Simulation summary

HSE06 run on UPu2S6 [Immm, No. 71] finished: computed electronic band gap = 0.43 eV
r²SCAN+rVV10 run on Cs2PuI2Cl4 [C2/m, No. 12] finished: unsigned on-site spin magnetic moment (Pu, w/ SOC) = 3.73 Bohr magnetons
r²SCAN+SOC run on LaMnRuC2 [I-4m2] finished: orbital moment of Ru for c-axis magnetisation = 0.010 Bohr magnetons, Ru orbital magnetic moment (spin quantization axis along a) = 0.009 Bohr magnetons
r²SCAN+rVV10 run on Cu2C4N2H3SCl [P-1, No. 2] finished: modulus of rigidity = 8.7 GPa, modulus of elasticity in tension = 23.2 GPa, Poisson's ratio σ = 0.33, calculated density = 2.98 g/cm³, bulk modulus under hydrostatic loading = 17.6 GPa, universal anisotropy factor A_U = 7.8
r²SCAN run on Ta5AuS [F-43m, No. 216] finished: R(450 nm) = 49 %, R(550 nm) = 50 %, R(633 nm) = 53 %, R(650 nm) = 54 %
PBEsol run on TaAl8 [I4/mmm, No. 139], in the CrAl8 lattice finished: density of electronic states g(E) within roughly 0.2 eV on either side of the Fermi level = 0.535 states/eV per atom
r²SCAN run on ScRuAgIn [F-43m, No. 216] finished: C11 = 137 GPa, C12 = 127 GPa, C44 = 64.3 GPa
TM run on SrCa2LaNi8 [R3m, No. 160] (remark: doubtful: it includes the strain energy of another functional's geometry) finished: formation energy per atom = -0.08 eV atom⁻¹
r²SCAN run on Au2Zn3 [P-3m1, No. 164] finished: volume-normalised absorption cross-section of a small spherical particle in water over 400–700 nm = 18 μm²/μm³, volume-normalised absorption cross-section of a small spherical particle in water over 700–1350 nm = 4.3 μm²/μm³
r²SCAN+U run on SrPu(BO3)2 [R-3, No. 148] finished: mean Bader charge on strontium atoms = 1.69 e, mean Bader charge on plutonium atoms = 2.59 e, mean Bader charge on boron atoms = 2.41 e, mean Bader charge on oxygen atoms = -1.52 e
r²SCAN+rVV10 run on Ba3SnO [Imma, No. 74] finished: modulus of rigidity = 26.8 GPa, modulus of elasticity in tension = 66.4 GPa, Poisson's ratio σ = 0.24, calculated density = 5.65 g/cm³, bulk modulus under hydrostatic loading = 42.3 GPa, universal anisotropy factor A_U = 0.02
r²SCAN run on Sc4Rh3Ir [I4/mmm, No. 139] finished: R(450 nm) = 29 %, R(550 nm) = 48 %, R(633 nm) = 62 %, R(650 nm) = 63 %
r²SCAN run on ErFe2Si2 [I4/mmm, No. 139], under biaxial strain of -2% in the (001) plane (remark: doubtful: it relaxed to a cell whose proportions differ from the given one's by over 8%) finished: density of electronic states g(E) within roughly 0.2 eV on either side of the Fermi level = 1.291 states/eV per atom, spin polarization near the Fermi level = -68.91 %, max. atomic spin moment m_s = 2.698 Bohr magnetons, strain energy per atom = 45.47 meV per atom, average of the two in-plane principal stresses (tension taken as positive) = -3.626 GPa
r²SCAN run on CaLa2Pd9 [P4/mmm] finished: CIELAB lightness L* = 75, CIE a* = -1, b* = 0.00, chroma in the CIE L*a*b* colour space = 1
PBEsol+DMFT run on TaCo6Ti5 [Cmmm, No. 65] finished: maximum PM-phase persistent d-shell moment = 0.553 Bohr magnetons, highest instantaneous on-site magnetic moment of the d electrons = 1.624 Bohr magnetons, effective mass enhancement = 1.760
r²SCAN run on BaPdGa3 [I4mm, No. 107] finished: shortest Pd–Ga distance = 2.58 angstrom, shortest Ba–Ga distance = 3.39 angstrom
r²SCAN run on FePt12Al3 [P4/mmm, No. 123] (remark: metallic, and in good metals electrons carry most of the heat) finished: B/G = 2.61, v_l = 4.64 km s⁻¹, transverse wave speed c_T = 2.34 km s⁻¹, average speed of sound = 2.62 km s⁻¹, θ_D = 318 K, κ_min = 0.86 W/(m·K)
PBEsol+DMFT run on NbPt2 [Immm], +1.6% biaxial strain in the (001) plane finished: computed electronic band gap = 0.00 eV
r²SCAN+rVV10 run on C11H17N3O3 [Pc, No. 7] finished: bulk modulus B = 15 GPa
at 1064 nm, r²SCAN carried to HSE06's gap by Miller's rule run on wurtzite GaN [P63mc], wavelength: 1064 finished: maximum phase-matched d_eff at 1064 nm = 0.00 pm/V, phase-matched second-harmonic figure of merit d_eff²/n³ at a fundamental wavelength of 1064 nm = 0.00 pm²/V², Kurtz–Perry effective NLO coefficient d_KP at a fundamental wavelength of 1064 nm = 1.97 pm/V, maximum SHG coefficient d for parallel pump and harmonic polarizations at 1064 nm = 2.99 pm/V
PBEsol+DMFT at 600 K run on ScTi2N2 [Immm] finished: magnetic-ion character at the poorer band edge in DMFT, set to 0 if gapless or if a wide band determines the gap = 0.00 %
MACE-MPA-0 (machine-learned potential) run on WAu8 [I4/mmm, No. 139] (remark: doubtful: it relaxed to a cell whose proportions differ from the given one's by over 8%; without LO-TO splitting) finished: maximum zone-center phonon frequency (no LO-TO splitting) = 123 cm⁻¹
r²SCAN+DMFT at 600 K with no U on the anions and a fixed double counting run on CaCoN [P42/mmc], double counting: fixed, bands: r2scan, kelvin: 600, wavelength: 5000 (remark: as a metal, which may be false) finished: band gap in the paramagnetic state (DMFT optics) = 0.0 eV, reflectance at a wavelength of 5000 nm from dynamical mean-field theory = 86 %, absorption coefficient at a wavelength of 5000 nm from dynamical mean-field theory = 34.1 per μm, DMFT optical spectral weight below 0.5 eV relative to band theory = 72 %, share of incident solar energy absorbed by a flat surface in DMFT = 52 %, daylight transmittance of a 10 nm film of the metal from dynamical mean-field theory = 64 %
HSE06+D3 run on cubic Laves phase HfMo2 finished: unit-cell edge length a = 7.432 angstrom; vs experimental value: a = 7.55 Å (diffraction)
r²SCAN run on RuPtCuSi [F-43m, No. 216] finished: Ru 4d contribution to N(E_F) in states per eV per Ru atom = 0.69, Pt 5d contribution to N(E_F) in states per eV per Pt atom = 0.20, Cu 3d contribution to N(E_F) in states per eV per Cu atom = 0.17, Si 3p contribution to N(E_F) in states per eV per Si atom = 0.098
r²SCAN run on Y2Pd4Al3 [Cmce, No. 64] finished: yttrium electric field gradient (V_zz) = 3.32 ×10²¹ V/m², EFG asymmetry (Y) = 0.06
r²SCAN+rVV10 with HSE06 band edges run on rock-salt PbSe [Fm-3m], La on Pb's site, in the growth that favours it most (remark: further charges may be stable) finished: energy of formation for net charge +1 with the electron chemical potential at the VBM = -0.66 eV, energy of formation for net charge 0 with the electron chemical potential at the VBM = 0.06 eV
r²SCAN run on MnNi2 [I41/amd] finished: mean energy for a set of vacant lattice sites = 1.93 eV
r²SCAN run on MnCuAu4 [C2/m, No. 12] finished: unsigned on-site spin magnetic moment (Mn, w/ SOC) = 4.20 Bohr magnetons
r²SCAN+rVV10 run on La3AlCrSe7 [P1, No. 1], T = 300 K finished: phonon frequency below which 50% of the heat is carried = 28 cm⁻¹, phonon frequency below which 90% of the heat is carried = 91 cm⁻¹
rev-vdW-DF2 run on AsSCl [P63mc, No. 186] finished: formation energy per atom = -0.49 eV atom⁻¹
r²SCAN+rVV10 run on C17H14FeO3 [P-1] finished: shortest H–C distance = 1.08 angstrom, shortest C–O distance = 1.15 angstrom, nearest-neighbour C–C distance = 1.35 angstrom, shortest Fe–C distance = 1.75 angstrom